Crystal	Symmetry	System	Method	Remark	Result	experimental value
orthorhombic CsKHgPb	Ama2, No. 40	-	PET-OMat-S (machine-learned potential)	-	Voigt–Reuss–Hill shear modulus 3.65 GPa; Hill Young's modulus EH 9.71 GPa; isotropic Poisson ratio (VRH) 0.330; longitudinal wave velocity of the polycrystalline aggregate 1.658 km s⁻¹; shear sound speed (polycrystalline) 0.835 km s⁻¹; Debye temperature derived from elastic moduli 77.81 K	-
tetragonal K₅La₄Si₄O₁₆F	I4̄, No. 82	-	DFT-r2SCAN	-	Froehlich coupling parameter of the electron polaron 26.4; average LO phonon energy 53 meV	-
monoclinic ordered Ba₀.₅Sr₀.₅Sn₂	P2/m, No. 10	-	DFT-r2SCAN	-	Ba 5d contribution to N(EF) in states per eV per Ba atom 0.048; Sr 4d contribution to N(EF) in states per eV per Sr atom 0.057; Sn 5s contribution to N(EF) in states per eV per Sn atom 0.014; Sn 5p contribution to N(EF) in states per eV per Sn atom 0.039	-
cubic Cs₂TiCl₆	Fm3̄m, No. 225	-	DFT-HSE06	-	calculated Eg^dir 3.645 eV	-
monoclinic CaAsH	P2₁/m, No. 11	constrained to the SrAsH lattice	PET-OMat-S (machine-learned potential)	without LO-TO splitting	highest-frequency Γ mode without LO–TO splitting 1885 cm-1	-
ZrTa4Nb5	P4/mmm	-	DFT-r2SCAN	-	bulk modulus 168 GPa	-
S	Pbcn	-	r2SCAN+D4	-	mean atomic volume 26.0 Å³/atom	volume 26.33 Å³/atom (diffraction)
hexagonal ordered Sc₀.₂Al₀.₈N	P6₃mc, No. 186	-	DFT-r2SCAN	-	bulk modulus 196 GPa	-
Rb₂O(111) [Fm3̄m] grown on BaSiF₆(112̄0) [R3̄m]	-	-	r2SCAN+rVV10 with HSE06 band edges	-	VBM of Rb₂O relative to BaSiF₆ 5.63 eV; CBM of Rb₂O relative to BaSiF₆ -1.94 eV	-
trigonal PtAgAu	P3m1, No. 156	-	DFT-r2SCAN	-	unscreened free-electron (Drude) plasma energy 6.98 eV; minimum unscreened plasma energy over polarizations 5.73 eV; lowest bulk plasmon energy 22.20 eV; plasmonic figure of merit −ε′/ε″ at 633 nm 0.68; total solar absorptance of an opaque surface 29 %; luminous transmittance of a 10 nm thick film 29 %	-
tetragonal TbV₄Fe₈	I4/mmm, No. 139	-	DFT-r2SCAN	-	5d-projected electron count per Tb site in the occupied bands 2.5; occupied Tb 5d band centre relative to EF -2.39 eV; 3d-projected electron count per V site in the occupied bands 3.9; occupied V 3d band centre relative to EF -2.11 eV; 3d-projected electron count per Fe site in the occupied bands 6.8; occupied Fe 3d band centre relative to EF -2.63 eV	-
Zr3AsN	Cmcm	(001) surface, ending in Zr over N	DFT-r2SCAN	-	work function 3.42 eV	-
tetragonal Ti₂NiCd₅	I4/mmm, No. 139	-	MACE-MPA-0 (machine-learned potential)	-	E_f 0.04 eV/atom	-
InSe3	P1	-	r2SCAN+rVV10	-	average Bader volume per In atom 19.2 Å3; average Bader volume per Se atom 31.2 Å3	-
tetragonal LiGaNpCl₆	P4₂nm, No. 102	-	r2SCAN+U	-	first-neighbor distance r(Li–Cl) 2.57 angstrom; first-neighbor distance r(Np–Cl) 2.62 angstrom; first-neighbor distance r(Ga–Cl) 2.89 angstrom	-
ZrO2	P42/nmc	Co on Zr's site	DD-RSH-CAM	further charges may be stable	free-to-bound emission linewidth at 300 K (electron capture in charge state -1) 0.77 eV	-